First-principles data

* orthorhombic Sn4Ru in Ccce: PET-OMAD-S (machine-learned potential) formation energy -0.13 eV per atom
* Bi2WO6 in Pca21: PBE+U formation energy -1.89 eV per atom; vs observed: formation enthalpy -1441 kJ/mol (oxide-melt solution calorimetry)
* monoclinic NbCs2Cl2F4 in C2/m: r2SCAN+rVV10 formation energy -2.88 eV per atom
* B1 scandium monosulfide: r2SCAN+rVV10 formation energy -2.15 eV per atom; vs observed: formation enthalpy -413 kJ/mol (NaCl type, 298 K)
* UNi2Si2 in I4/mmm: DFT (r2SCAN) formation energy -0.70 eV per atom
* trigonal Fe2SrSb2 in P-3m1: DFT (PBEsol) formation energy -0.12 eV per atom
* SrCaSiS4 in P21/m: DFT (r2SCAN) formation energy -1.78 eV per atom
* Sc4Ni2PdAu in R-3m: DFT (r2SCAN) formation energy -0.64 eV per atom
* α-quartz-type ferric phosphate: r2SCAN+U formation energy -2.18 eV per atom; vs observed: formation enthalpy -1267 kJ/mol (α, 298 K)
* rhombohedral ordered Si0.125Ge0.875N2 in R-3: TM (remark: doubtful: it includes the strain energy of another functional's geometry) formation energy -0.01 eV per atom
* olivine-type Ca2SiSe4: r2SCAN+rVV10 formation energy -1.54 eV per atom
* hexagonal AgLi4Lu in P6/mmm: SOGGA formation energy 0.04 eV per atom